First-principles data

Calculations on Fe2ScSnO6 in No. 1 with r²SCAN+U yield an average volume per atom of 11 Å^3/atom.
Measurements on ZnTe (F-43m) find a volume of 28.22 Å³/atom (diffraction). Calculations on ZnTe in R3m with DFT (LDA) yield an average volume per atom of 27 Å^3/atom.
With DFT-r2SCAN, we obtain for Be6S5O in No. 157 ((0001)-plane biaxial strain: +1.6%) an average volume per atom of 13 Å^3/atom.
Calculations on TaVC in P2/m with r²SCAN+rVV10 yield an average volume per atom of 12 Å^3/atom.
Calculations on Ru2GeGa in P4/mmm with PET-OMat-S (machine-learned potential) yield an average volume per atom of 14 Å^3/atom.
Measurements on FeSO3 (R-3) find a volume of 12.26 Å³/atom (diffraction). With r²SCAN+U, we obtain for FeSO3 in No. 148 an average volume per atom of 12 Å^3/atom.
With DFT-r2SCAN, we obtain for ZrCrFe in Amm2 an average volume per atom of 15 Å^3/atom.
With r²SCAN+SOC, we obtain for Ta2Mo5 in No. 139 an average volume per atom of 16 Å^3/atom.
Calculations on NbBe12 in No. 139 with DFT-r2SCAN yield an average volume per atom of 9 Å^3/atom.
When ZrCl4 (P2/c) is measured, the volume is 27.82 Å³/atom (diffraction). With BEEF-vdW, we obtain for ZrCl4 in No. 13 an average volume per atom of 31 Å^3/atom.
With vdW-DF-cx, we obtain for GeSb2Se4 in No. 160 an average volume per atom of 25 Å^3/atom.
Calculations on Be2TeS in No. 33 with r²SCAN+rVV10 yield an average volume per atom of 18 Å^3/atom.
Calculations on PbBi2Te4 in No. 166 with HSE06+D3 yield an average volume per atom of 33 Å^3/atom.
Calculations on BaIn2 in No. 74 with DFT-r2SCAN yield an average volume per atom of 33 Å^3/atom.
Calculations on La4Ir3Zn in No. 25 with PET-MAD-S 1.6 (machine-learned potential) yield an average volume per atom of 24 Å^3/atom.
Calculations on NbVO4 in No. 14 with r²SCAN+U yield an average volume per atom of 11 Å^3/atom.
With DFT-HSE06, we obtain for CdZn4Se5 in No. 119 an average volume per atom of 24 Å^3/atom.
Calculations on YIr2O6 in No. 162 with DFT-r2SCAN yield an average volume per atom of 12 Å^3/atom.
With DFT-PBEsol, we obtain for MgCdZnSe3 in No. 8 an average volume per atom of 25 Å^3/atom.
With WC, we obtain for Ni2SiSe4 in No. 227 an average volume per atom of 19 Å^3/atom.
In the lab, Ba2GeS4 (Pnma) shows a volume of 26.92 Å³/atom (diffraction). Calculations on Ba2GeS4 in No. 62 with r²SCAN+rVV10 yield an average volume per atom of 27 Å^3/atom.
With DFT-r2SCAN, we obtain for Al5NAs4 in No. 160 an average volume per atom of 20 Å^3/atom.
In the lab, Li2C2 (Immm) shows a volume of 11.99 Å³/atom (diffraction). With r²SCAN+rVV10, we obtain for Li2C2 in Immm an average volume per atom of 12 Å^3/atom.
Calculations on La4AgZn in No. 123 with DFT-r2SCAN yield an average volume per atom of 31 Å^3/atom.
With r²SCAN+rVV10, we obtain for NaLuCl4 in No. 60 an average volume per atom of 26 Å^3/atom.
Calculations on SrSb2 in No. 11 with r²SCAN+rVV10 yield an average volume per atom of 32 Å^3/atom.
With r²SCAN+rVV10, we obtain for Na2PbTcCl8 in No. 10 an average volume per atom of 26 Å^3/atom.
Calculations on Cr2O(PO4) in No. 15 with r²SCAN+U yield an average volume per atom of 11 Å^3/atom.
With r²SCAN+U, we obtain for Bi2NiO6 in No. 58 an average volume per atom of 13 Å^3/atom.
Calculations on Sr4PbTe4Se in No. 160 with HSE06+D3 yield an average volume per atom of 34 Å^3/atom.
With SG4, we obtain for Ba6MgZnSe8 in No. 155 an average volume per atom of 32 Å^3/atom.
Calculations on Rh5Sn3 in No. 65 with HISS yield an average volume per atom of 16 Å^3/atom.